When Ca3Zn2P4 (space group C2/m) is calculated with r2SCAN, the bulk modulus K is 65 GPa.
We ran r2SCAN on Ga2CuPd4Ni (space group P4/mmm) (remark: elastically unstable) and found that its density is 10.5 g/cm³.
We ran vdW-DF-cx on InAu3 (space group P4/mmm) and found that its heat of formation is -0.09 eV/atom.
When a self-trapped electron polaron in Be2CdSe3 (space group Fdd2) is calculated with r2SCAN (remark: no self-trapped carrier was found), the self-trapping energy is 0.00 eV.
When PdCr4 (space group Fmmm) is calculated with HSEsol, the N(E) within ~0.4 eV of EF is 0.645 states/eV per atom.
When Ga2AlPAs2 (space group I-4m2) is calculated with LDA, the cell volume per atom is 21.4 Å^3/atom.
We ran HSE06 on Ta2O5 (space group Cmmm) (+2% (001) biaxial strain) and found that its computed lowest direct bandgap is 4.228 eV. Experiment gives unstrained Ta2O5 (Amm2) a band gap of 4.0 eV (powder, diffuse reflectance).
We ran r2SCAN on InLa2Si (space group Amm2) and found that its net spin moment is 0.26 μ_B/atom.
We ran r2SCAN-L on VHfGe (space group P4/nmm) (remark: doubtful: it includes the strain energy of another functional's geometry) and found that its heat of formation is -0.61 eV/atom.
When NiThP2O8 (space group P-3m1) is calculated with HSE06, the largest sphere-integrated Ni moment magnitude is 1.76 Bohr magnetons.
We ran r2SCAN on Ga2Rh2HfMg (space group P-3m1) and found that its Hf 5d electron count per atom (filled states) is 3.0, its band center ε_5d − EF of occupied Hf states is -2.76 eV, its Rh 4d electron count per atom (filled states) is 8.4, its band center ε_4d − EF of occupied Rh states is -2.66 eV, its Ga 4s electron count per atom (filled states) is 1.2 and its band center ε_4s − EF of occupied Ga states is -7.15 eV.
When HfSe (space group P6_3/mmc) (in the TiSe lattice) is calculated with r2SCAN (remark: without LO-TO splitting), the top zone-centre optical mode is 263 cm-1.
We ran r2SCAN+U on orthorhombic TiLaO3 (space group Pnma) and found that its rms displacement of O along the a axis at 298 K is 0.089 Å, its square root of the b-axis mean-square displacement of O at 298 K is 0.086 Å and its rms thermal displacement of O atoms parallel to c at 298 K is 0.082 Å.
When Au5Pd6Sc (space group Immm) is calculated with r2SCAN, the elastic modulus c11 is 206 GPa, the elastic modulus c12 is 149 GPa, the elastic modulus c13 is 127 GPa, the elastic modulus c22 is 202 GPa, the elastic modulus c23 is 153 GPa and the elastic modulus c33 is 206 GPa.
We ran HSE06 on VCd3Cl8 (space group R-3m) and found that its computed smallest direct gap is 3.21 eV.
When RhPdSn (space group Pnma) is calculated with r2SCAN, the Rh 4d projected DOS at the Fermi level (states/eV per Rh atom) is 0.79, the Pd 4d projected DOS at the Fermi level (states/eV per Pd atom) is 0.38, the Sn 5s projected DOS at the Fermi level (states/eV per Sn atom) is 0.062 and the Sn 5p projected DOS at the Fermi level (states/eV per Sn atom) is 0.36.
We ran r2SCAN on Zn2GeSe4 (space group I-42m) and found that its wavenumber ν̃ of the most intense IR line is 209 cm-1, its integrated intensity of the strongest infrared absorption band is 429 km/mol, its ΣI_IR is 1180 km/mol and its highest LO frequency of the IR-active modes is 291 cm-1.
We ran PBEsol on CoCu (space group P-3m1) and found that its shear modulus of elasticity is 82 GPa and its elastic modulus (E) is 217 GPa.
We ran r2SCAN on In3CuPd2 (space group P4/mmm) and found that its In 5p electron count per atom (filled states) is 2.2 and its band center ε_5p − EF of occupied In states is -4.00 eV.
When CoCuYBaO5 (space group P4mm) is calculated with r2SCAN, the mean Cu spin moment together with the spin it induces in its surroundings is 0.64 Bohr magnetons and the mean Co spin moment together with the spin it induces in its surroundings is 3.57 Bohr magnetons.
We ran r2SCAN+rVV10 with dielectric-dependent hybrid r2SCAN band edges on CuInTe2(110) grown on AgI(110) (remark: not checked against measurements) and found that its Ev(CuInTe2) - Ev(AgI) is 1.33 eV and its Ec(CuInTe2) - Ec(AgI) is -0.85 eV.
We ran r2SCAN+rVV10 on ZrP2Se6 (space group R3) (temp. 600 K) and found that its lattice thermal conductivity κL is 1.1 W/(m K), its isotopically pure lattice thermal conductivity is 1.1 W/(m K), its phonon thermal conductivity for a grain size of 100 nm is 0.85 W/(m K), its lattice thermal diffusivity is 0.71 mm²/s, its volumetric heat capacity at constant volume is 1.49 MJ/(m³ K) and its heat-capacity-weighted anharmonic phonon linewidth as a percentage of frequency is 3.5.
We ran r2SCAN+DMFT at 600 K with a fixed double counting on CuPt6Mn (space group Fm-3m) (remark: with mostly assumed scattering) and found that its paramagnetic PF (DMFT, 600 K) is 6.2 μW/(cm K²) and its electronic thermal conductivity κe in the paramagnetic state at 600 K from DMFT is 54.0 W/(m K).
When CuThSi (space group P6_3/mmc) is calculated with r2SCAN, the heat of formation is -0.68 eV/atom.
When holes in ordered Hg0.5Cd0.5Se (space group Cm) is calculated with r2SCAN + SOC (remark: The undoped crystal's own electrons and holes change the coefficient by 10 μV/K or more up to 10¹⁹ per cm³ at 300 K, up to 10¹⁹ at 600 K and up to 10²⁰ at 900 K, and the second set's often at heavier doping and lower temperature too. Those values, of which some even have their sign reversed, hang on the gap, and on giving electrons and holes the same relaxation time. r2SCAN usually makes a gap too narrow. HSE06 gives these bands a gap of 0.54 eV), the Seebeck coefficient S at T = 900 K and doping concentration 1e+18 cm⁻³ is -77 μV/K, the Seebeck coefficient S at T = 900 K and doping concentration 1e+19 cm⁻³ is 14 μV/K, the Seebeck coefficient S at T = 900 K and doping concentration 1e+20 cm⁻³ is 253 μV/K and the Seebeck coefficient S at T = 900 K and doping concentration 1e+21 cm⁻³ is 125 μV/K.
We ran r2SCAN with HSE06 band edges on O vacancy in HfSiO4 (space group I41/amd) (in the growth that favours it most) (remark: further charges may be stable) and found that its E_form (EF at midgap) is 1.53 eV.
When BaO2(001) on a Ta2O5(110) substrate is calculated with r2SCAN+rVV10, the work of separation per unit area is 0.93 J m⁻², the minimum interfacial distance is 2.04 Å and the interface dipole is -1.61 eV.
When InV2 (space group I4/mmm) is calculated with HSE06, the elastic constant C13 is 92.33 GPa, the elastic constant C33 is 218.0 GPa, the elastic constant C44 is 115.1 GPa, the Poisson's ratio (Voigt–Reuss–Hill average) is 0.234, the longitudinal acoustic velocity (polycrystalline average) is 6.045 km/s and the polycrystalline transverse sound velocity is 3.564 km/s.
When Rb4BeSb2 (space group R-3m) is calculated with r2SCAN+rVV10, the formation energy relative to the convex hull is 0.0 meV/atom, the cohesive energy (E_coh) is 2.30 eV/atom, the density is 3.19 g/cm³ and the E_form (SOC) is -0.475 eV/atom.
When Ga on Si's site in Si2ON2 (space group Cmc21) (in the growth that favours it most) is calculated with r2SCAN with HSE06 band edges (remark: further charges may be stable), the formation energy at the VBM for charge state 0 is 2.81 eV and the formation energy at the VBM for charge state -1 is 4.23 eV.
We ran HSE12 on AcSCl (space group F-43m) (+0.5% biaxial strain in the (111) plane) and found that its cell volume per atom is 29.1 Å^3/atom.
We ran r2SCAN on anti-ThCr2Si2-type BiCe2O2 and found that its absolute value of the nuclear quadrupole coupling constant of oxygen is 0.239 MHz and its highest ν_NQR(O) is 0.072 MHz.